Computed values

[B3LYP] monoclinic HfO2 (P21/c), on the r2SCAN structure: calculated direct gap Eg^dir = 6.08 eV [observed: smallest direct gap = 5.61 eV (monoclinic, powder, 300 K, diffuse reflectance)]
[hybrid DFT (HSE06)] C6O3N6 (P63/m): calculated direct gap Eg^dir = 3.56 eV, bandgap calculated with spin–orbit coupling (SOC) = 3.55 eV
[r2SCAN+U] CoFeF4 (Pnc2): calculated direct gap Eg^dir = 2.67 eV
[hybrid DFT (HSE06)] YAlCO (P6₃mc): calculated direct gap Eg^dir = 3.11 eV
[hybrid DFT (HSE06)] Li₂CrNbO₄ (P6₃/mmc): calculated direct gap Eg^dir = 2.63 eV
[hybrid DFT (HSE06)] BaLaCuTiO₆ (Pmma): calculated direct gap Eg^dir = 1.87 eV
[hybrid DFT (HSE06)] lithium metazirconate (C2/m): calculated direct gap Eg^dir = 5.85 eV [observed: Li2ZrO3 (C2/c): smallest direct gap = 5.5 eV (powder, UV-vis diffuse reflectance)]
[hybrid DFT (HSE06)] SrCaS₂ (Fd3̄m): calculated direct gap Eg^dir = 3.39 eV
[r2SCAN+rVV10] Fr₂CaI₂Cl₂ (I4/mmm): calculated direct gap Eg^dir = 4.73 eV, bandgap calculated with spin–orbit coupling (SOC) = 4.39 eV, calculated lowest direct bandgap including spin-orbit interaction = 4.39 eV
[hybrid DFT (HSE06)] BiGaAl₂Se₆ (C2/c): calculated direct gap Eg^dir = 2.66 eV, bandgap calculated with spin–orbit coupling (SOC) = 1.96 eV, calculated lowest direct bandgap including spin-orbit interaction = 1.96 eV
[DFT (r2SCAN)] potassium diuranate (Imma): calculated direct gap Eg^dir = 2.13 eV, bandgap calculated with spin–orbit coupling (SOC) = 1.74 eV
[revPBE+D3] Ba₂CoWO₆ (Fm3̄m): calculated direct gap Eg^dir = 0.53 eV
[hybrid DFT (HSE06)] Fe3TcO8 (C2): calculated direct gap Eg^dir = 1.42 eV
[hybrid DFT (HSE06)] CsH₂PO₃Se (Cm): calculated direct gap Eg^dir = 5.07 eV, bandgap calculated with spin–orbit coupling (SOC) = 4.95 eV, calculated lowest direct bandgap including spin-orbit interaction = 4.97 eV
[hybrid DFT (HSE06)] Rb2TbGaSi4O12 (C2/c) (remark: 4f levels left out): calculated direct gap Eg^dir = 5.93 eV
[DFT (r2SCAN)] magnesium difluoride (Pa3̄): calculated direct gap Eg^dir = 8.03 eV [observed: MgF2 (P42/mnm): band gap = 12.0 eV]